{"compound": "Sc3BC3", "space_group": "Cmcm", "system": "spin-orbit: if heavy", "method": "r2SCAN with the coupling to phonons", "r2SCAN electronic specific heat coefficient γ, including any spin-orbit correction [mJ/(mol K²)]": 3.46}
{"compound": "Mg2HfZr", "space_group": "P2_1/m, monoclinic", "method": "r2SCAN", "theoretical Eg [eV]": 0.00}
{"compound": "YAlSi", "system": "(110) surface slab, about 7 Å thick (on the ordered crystal's own axes), with In for the outermost Al", "method": "PBEsol", "N(E) within ~0.2 eV of EF [states/eV per atom]": 0.467}
{"compound": "cubic AlP(110) on top of monoclinic NdSe2(100)", "method": "r2SCAN+rVV10", "work of separation W_sep [J/m^2]": 0.482, "shortest interfacial contact distance [Å]": 2.30, "interface dipole (ID) [eV]": -0.416}
{"compound": "Na2CaV4O12", "space_group": "P4/nbm, tetragonal", "method": "r2SCAN", "one-dimensional rms displacement of Na atoms at 0 K [Å]": 0.070, "one-dimensional rms displacement of Ca atoms at 0 K [Å]": 0.049, "one-dimensional rms displacement of V atoms at 0 K [Å]": 0.041, "one-dimensional rms displacement of O atoms at 0 K [Å]": 0.064}
{"compound": "VSnO2", "space_group": "R-3m, rhombohedral", "method": "HSE06", "theoretical Eg [eV]": 0.00}
{"compound": "hexagonal ZrP", "method": "PBEsol", "logarithmically averaged phonon energy ħω_log [meV]": 21.4, "λep⟨(ħω)²⟩ [meV²]": 168}
{"compound": "Ta2Pt3Zn", "space_group": "P4/mmm, tetragonal", "method": "r2SCAN", "shear modulus G [GPa]": 107, "Young's modulus E [GPa]": 280, "Poisson's ratio (μ)": 0.30, "volumetric mass density [g/cm^3]": 18.1, "bulk modulus of elasticity [GPa]": 236, "Ranganathan–Ostoja-Starzewski anisotropy index": 0.57}
{"compound": "K2Se3", "space_group": "Aea2, orthorhombic", "method": "r2SCAN+rVV10", "V/N [Å3/atom]": 29.9, "observed": "K2Se3 (Cmc21): volume 30.89 Å³/atom (diffraction)"}
{"compound": "Cs2RbAgCl5", "space_group": "Cmc2_1, orthorhombic", "method": "r2SCAN+rVV10", "electric field gradient (EFG) Vzz at rubidium nuclei [×10²¹ V/m²]": -4.77, "asymmetry parameter η of the Rb EFG tensor": 0.84, "absolute value of the nuclear quadrupole coupling constant of rubidium [MHz]": 15.4, "highest NQR transition frequency for Rb [MHz]": 8.56}
{"compound": "PtC4O2N2H10Cl2", "space_group": "P-1, triclinic", "method": "r2SCAN+rVV10", "average net Bader charge per N atom [e]": -0.68, "average net Bader charge per H atom [e]": 0.19, "average net Bader charge per Pt atom [e]": 0.74, "average net Bader charge per C atom [e]": 0.31, "average net Bader charge per O atom [e]": -0.75, "average net Bader charge per Cl atom [e]": -0.52}
{"compound": "Te2Se", "space_group": "R3m, rhombohedral", "method": "r2SCAN+rVV10 and r2SCAN", "remark": "signs depend on the cell's orientation", "piezoelectric charge constant (d15) [pC/N]": 32.3, "piezoelectric charge constant (d22) [pC/N]": -21.3, "piezoelectric charge constant (d31) [pC/N]": 1.0, "piezoelectric charge constant (d33) [pC/N]": -15.1}
{"compound": "Nb4AuC2O", "space_group": "P-6m2, hexagonal", "method": "r2SCAN", "Fermi-level density of states g(EF) in the presence of SOC [per eV per atom]": 0.40}
{"compound": "Sc4BiAsTe2", "space_group": "P2/m, monoclinic", "method": "r2SCAN", "shear modulus G [GPa]": 43.1, "Young's modulus E [GPa]": 107, "Poisson's ratio (μ)": 0.24, "volumetric mass density [g/cm^3]": 6.04, "bulk modulus of elasticity [GPa]": 70.1, "Ranganathan–Ostoja-Starzewski anisotropy index": 0.59}
{"compound": "LaCuOTe", "space_group": "P4/nmm", "system": "holes", "method": "r2SCAN + spin-orbit coupling", "highest power factor normalised by the relaxation time at room temperature [×10¹⁰ W/(m K² s)]": 4.1, "highest power factor normalised by the relaxation time at 600 K [×10¹⁰ W/(m K² s)]": 13, "highest power factor normalised by the relaxation time at 900 K [×10¹⁰ W/(m K² s)]": 24}
{"compound": "LaZn2Al2", "space_group": "P4/nmm", "method": "r2SCAN", "imaginary part of the interband dielectric function at 0.5 eV": 29, "imaginary part of the interband dielectric function at 0.75 eV": 25, "imaginary part of the interband dielectric function at 1 eV": 28, "imaginary part of the interband dielectric function at 1.25 eV": 30, "imaginary part of the interband dielectric function at 1.5 eV": 24, "imaginary part of the interband dielectric function at 2 eV": 26}
{"compound": "CsEr6CI12", "space_group": "R-3, rhombohedral", "method": "r2SCAN+rVV10", "electron mass m* in the basal (ab) plane [m_0]": 3.5, "electron effective mass along the c axis [m_0]": 1.8}
{"compound": "interfacial selenium impurity on germanium lattice sites, PdGe(001) on Ge(111)", "system": "1.2×10¹⁴ per cm²", "method": "HSE06", "remark": "the reference site may not be converged; an idealized interface; the same calculation in r2SCAN failed its lab check", "impurity energy at the interface relative to the Ge interior [eV]": -2.43, "impurity segregation energy (interface minus bulk PdGe) [eV]": -1.48, "partition energy in PdGe relative to Ge [eV]": -0.95}
{"compound": "LaY2In3Te6", "space_group": "C2/m, monoclinic", "system": "at 300 K", "method": "r2SCAN+rVV10", "phonon frequency at which cumulative κ_lat reaches 50% of the total [cm^-1]": 29, "phonon frequency at which cumulative κ_lat reaches 90% of the total [cm^-1]": 73}
{"compound": "BaLaCuO3", "space_group": "Cmcm, orthorhombic", "method": "r2SCAN", "slope of Eg versus pressure [meV/GPa]": 33.6, "theoretical volumetric deformation potential of the energy gap [eV]": -1.56, "theoretical hydrostatic deformation potential of the lowest direct gap (dE/d ln V) [eV]": -0.97, "bulk modulus of elasticity [GPa]": 46.4}
{"compound": "wurtzite ZnO", "system": "+1.6% biaxial strain in the (10-10) plane", "method": "PBEsol on HSE06 bands + spin-orbit coupling", "isotropic average of the electron mobility at room temperature [cm²/(V s)]": 370.2, "mean μe in the strained plane at room temperature [cm²/(V s)]": 365.2, "cross-plane electron mobility (normal to the strained plane, 300 K) [cm²/(V s)]": 380.1, "observed": "unstrained ZnO (zincite, P63mc): electron mobility 200 cm²/(V s) (lattice mobility)"}
{"compound": "AlP(110) contacted by VPd3", "method": "r2SCAN with HSE06 band edges", "remark": "this method failed its lab check", "Schottky barrier height for electrons [eV]": 0.85, "Schottky barrier height for holes [eV]": 1.41}
{"compound": "BaIn2Si3O10", "space_group": "P2_1/m, monoclinic", "method": "r2SCAN", "absolute value of the nuclear quadrupole coupling constant of indium [MHz]": 123, "highest NQR transition frequency for In [MHz]": 19.6}
{"compound": "Ba3NF3", "space_group": "P21/m", "system": "interstitial F", "method": "r2SCAN with HSE06 band edges", "remark": "further charges may be stable", "ZPL energy for electron capture by the 0 charge state [eV]": 1.59, "reorganisation energy λ for electron capture by a centre of charge 0 [eV]": 0.63, "mean phonon energy Eph for capture of an electron by the 0 charge state [meV]": 30, "lower limit of the Huang-Rhys parameter for electron capture at q = 0": 20.9, "classical CC-diagram barrier to nonradiative electron trapping by a defect of charge 0 [eV]": 0.36, "luminescence peak if a centre of charge 0 captures an electron radiatively [eV]": 0.95}